Calculated properties

formula, symmetry, system, experiment, theory, remark, result
Co3P2Sr, C2/m, -, -, DFT (r2SCAN), -, energy above hull 100 meV/atom; cohesive energy 4.40 eV/atom; states at Fermi level 0.36 per eV per atom; unenhanced Sommerfeld coefficient 5.04 mJ/(mol K²); density 6.02 g/cm³
Sc5Si3, I4/mcm, -, "Sc5Si3 (Mn5Si3 type, P63/mcm): density 3.3 g/cm³", DFT (r2SCAN), -, energy above hull 66 meV/atom; cohesive energy 5.01 eV/atom; states at Fermi level 0.89 per eV per atom; unenhanced Sommerfeld coefficient 16.72 mJ/(mol K²); density 3.28 g/cm³
NiInSn3, C2/m, -, -, DFT (r2SCAN), -, energy above hull 138 meV/atom; cohesive energy 3.35 eV/atom; states at Fermi level 0.32 per eV per atom; unenhanced Sommerfeld coefficient 3.75 mJ/(mol K²); density 7.70 g/cm³; formation energy with spin-orbit coupling 0.022 eV/atom
Rh6Sc5Ti, Cmmm, -, -, DFT (r2SCAN), -, energy above hull 13 meV/atom; cohesive energy 5.81 eV/atom; states at Fermi level 0.51 per eV per atom; unenhanced Sommerfeld coefficient 14.5 mJ/(mol K²); density 7.57 g/cm³
C63H14N7Si16 glass (2.438 g/cm3), -, -, -, r2SCAN+rVV10, a learned potential made the glass, vibrational entropy at 300 K 0.856 k_B per atom; zero-point energy 163 meV/atom
Y4Sb2PTe, P2/m, -, -, r2SCAN+rVV10, -, energy above hull 63 meV/atom; cohesive energy 5.19 eV/atom; states at Fermi level 0.24 per eV per atom; unenhanced Sommerfeld coefficient 4.40 mJ/(mol K²); density 5.70 g/cm³; formation energy with spin-orbit coupling -1.564 eV/atom
Ag5F2Se, Cm, -, -, DFT (r2SCAN), -, energy above hull 76 meV/atom; cohesive energy 2.93 eV/atom; states at Fermi level 0.20 per eV per atom; unenhanced Sommerfeld coefficient 3.68 mJ/(mol K²); density 8.04 g/cm³
Ir2Se4Zn, Fd-3m, -, -, DFT (r2SCAN), -, vibrational entropy (50 K) 18.9 J/(mol K); vibrational entropy (100 K) 69.3 J/(mol K); vibrational entropy (200 K) 161.0 J/(mol K); vibrational entropy (298 K) 224.0 J/(mol K); vibrational entropy (600 K) 341.6 J/(mol K); vibrational entropy (1000 K) 429.8 J/(mol K)
Cu4Ge4Lu3, Immm, -, -, DFT (r2SCAN), -, energy above hull 0.0 meV/atom; cohesive energy 4.64 eV/atom; states at Fermi level 0.18 per eV per atom; unenhanced Sommerfeld coefficient 4.7 mJ/(mol K²); density 9.70 g/cm³
Fe5Ir2Ni5, C2/m, -, -, DFT (r2SCAN), -, energy above hull 85 meV/atom; cohesive energy 5.14 eV/atom; states at Fermi level 0.67 per eV per atom; unenhanced Sommerfeld coefficient 19.0 mJ/(mol K²); density 11.1 g/cm³; formation energy with spin-orbit coupling -0.070 eV/atom
BiLa2O2PPd2, P4mm, pressure: 2.5 GPa, -, PBEsol+DMFT, -, electronic heat capacity coefficient γ 7.976 mJ/(mol K²)
AgBr6O2Os2, Cm, -, -, r2SCAN+rVV10, -, energy above hull 0.0 meV/atom; cohesive energy 3.71 eV/atom; states at Fermi level 0.49 per eV per atom; unenhanced Sommerfeld coefficient 12.6 mJ/(mol K²); density 6.63 g/cm³; formation energy with spin-orbit coupling -0.540 eV/atom
Ag2CdSe2SnTe2, Fmm2, -, -, r2SCAN+rVV10, -, isochoric heat capacity (50 K) 101.6 J/(mol K); isochoric heat capacity (100 K) 157.6 J/(mol K); isochoric heat capacity (200 K) 187.2 J/(mol K); isochoric heat capacity (298 K) 193.6 J/(mol K); isochoric heat capacity (600 K) 198.4 J/(mol K); isochoric heat capacity (1000 K) 199.2 J/(mol K)
Y4BiN3, P63/mmc, -, -, DFT (r2SCAN), -, energy above hull 136 meV/atom; cohesive energy 5.76 eV/atom; states at Fermi level 0.28 per eV per atom; unenhanced Sommerfeld coefficient 5.20 mJ/(mol K²); density 7.06 g/cm³; formation energy with spin-orbit coupling -1.608 eV/atom
AsIrLaPRu, C222, -, -, PBEsol+DMFT, -, electronic heat capacity coefficient γ 4.700 mJ/(mol K²)
PdPt6Ag, Amm2, -, -, DFT (r2SCAN), -, energy above hull 69 meV/atom; cohesive energy 5.10 eV/atom; states at Fermi level 1.47 per eV per atom; unenhanced Sommerfeld coefficient 27.68 mJ/(mol K²); density 18.55 g/cm³; formation energy with spin-orbit coupling 0.032 eV/atom
α-gallium oxide (Ga2O3), R-3c, -, Ga2O3 (C2/m): standard entropy 84.68 J/(mol K) (298 K), DFT (r2SCAN), -, vibrational entropy (50 K) 2.5 J/(mol K); vibrational entropy (100 K) 15.0 J/(mol K); vibrational entropy (200 K) 49.5 J/(mol K); vibrational entropy (298 K) 82.0 J/(mol K); vibrational entropy (600 K) 155.5 J/(mol K); vibrational entropy (1000 K) 216.0 J/(mol K)
Co2Rh, P4/nmm, -, -, PBEsol+DMFT, -, electronic heat capacity coefficient γ 39.36 mJ/(mol K²)
Cu2MgY, Amm2, -, -, DFT (r2SCAN), -, energy above hull 69 meV/atom; cohesive energy 3.55 eV/atom; states at Fermi level 0.65 per eV per atom; unenhanced Sommerfeld coefficient 6.08 mJ/(mol K²); density 5.17 g/cm³
AgBa2GaZn6, C2/m, -, -, DFT (r2SCAN), -, energy above hull 88 meV/atom; cohesive energy 2.08 eV/atom; states at Fermi level 0.45 per eV per atom; unenhanced Sommerfeld coefficient 10.7 mJ/(mol K²); density 6.09 g/cm³
inverse spinel Mg2SnO4, Imma, -, -, first-order quasi-harmonic phonons in HSE06 (with r2SCAN's k-mesh correction), -, mean linear thermal expansion at 300 K by HSE06 7.0 10⁻⁶/K; mean linear thermal expansion from 300 to 1000 K by HSE06 8.8 10⁻⁶/K; mean Grüneisen parameter at 300 K by HSE06 1.13; thermal pressure coefficient at 300 K by HSE06 2.99 MPa/K; Reuss bulk modulus at 300 K by HSE06 140.7 GPa; heat capacity at constant pressure at 300 K by HSE06 130.9 J/(mol K)
Er4NiGa12, Im-3m, -, -, DFT (r2SCAN), -, energy above hull 3 meV/atom; states at Fermi level 0.16 per eV per atom; unenhanced Sommerfeld coefficient 6.6 mJ/(mol K²); density 8.60 g/cm³
"Ni3In7:Cu,Ga (1 Cu_Ni per 6 Ni sites, 3 Ga_In per 14 In sites)", -, -, -, DFT (r2SCAN), -, volume change on forming from the elements -10.0 %; heat of formation -0.171 eV/atom; energy above competing phases 0.030 eV/atom
HgTe2Zn, P-4m2, -, -, r2SCAN+rVV10, -, isochoric heat capacity (50 K) 51.6 J/(mol K); isochoric heat capacity (100 K) 80.0 J/(mol K); isochoric heat capacity (200 K) 94.0 J/(mol K); isochoric heat capacity (298 K) 97.2 J/(mol K); isochoric heat capacity (600 K) 99.2 J/(mol K); isochoric heat capacity (1000 K) 99.6 J/(mol K)
AlCaMgZn2, I-4m2, -, -, DFT (r2SCAN), -, energy above hull 23 meV/atom; cohesive energy 2.31 eV/atom; states at Fermi level 0.46 per eV per atom; unenhanced Sommerfeld coefficient 5.40 mJ/(mol K²); density 3.59 g/cm³
Al5Au3Mg, Imm2, "temperature: 1250, phases: both", -, DFT (r2SCAN), -, "change of enthalpy from crystal to melt at 1250 K, by ab initio dynamics 234.9 kJ/mol; change of volume from crystal to melt at 1250 K, by ab initio dynamics 1.3 %; density of the melt at 1250 K, by ab initio dynamics 6.97 g/cm³; density of states at the Fermi level of the melt at 1250 K, by ab initio dynamics 0.35 per eV and atom; volume of the crystal at 1250 K, by ab initio dynamics 19.59 Å³ per atom"
Al2Ni3PdTi2, P3m1, +2% strain applied along the [1-100] axis, -, PBEsol+DMFT, -, electronic heat capacity coefficient γ 17.872 mJ/(mol K²)
C3N3P2Ti8, P-3m1, -, -, DFT (r2SCAN), -, energy above hull 65 meV/atom; cohesive energy 6.48 eV/atom; states at Fermi level 0.29 per eV per atom; unenhanced Sommerfeld coefficient 11.0 mJ/(mol K²); density 4.92 g/cm³
Al2Co5Ni, I4/mmm, -, -, PBEsol+DMFT, -, electronic heat capacity coefficient γ 85.60 mJ/(mol K²)
Bi2O2Se, I4/mmm, -, "linear thermal expansion coefficient 28.2 10⁻⁶/K (along c, 298 to 398 K, X-ray diffraction)", DFT (PBEsol), -, lowest optical phonon at the zone centre (negative if imaginary) 54.73 cm⁻¹; mean linear thermal expansion coefficient at 300 K 16.54 10⁻⁶/K; thermal expansion coefficient across the c axis at 300 K 14.84 10⁻⁶/K; thermal expansion coefficient along the c axis at 300 K 19.93 10⁻⁶/K; mean Grüneisen parameter at 300 K 2.086; heat capacity at constant pressure at 300 K 115.70 J/(mol K)
NiCuH6, R-3, -, -, PBEsol+DMFT, -, electronic heat capacity coefficient γ 2.416 mJ/(mol K²)
La2Ni2Sn, Immm, at the lattice parameters of La2Pd2Sn, -, PBEsol+DMFT, -, electronic heat capacity coefficient γ 7.645 mJ/(mol K²)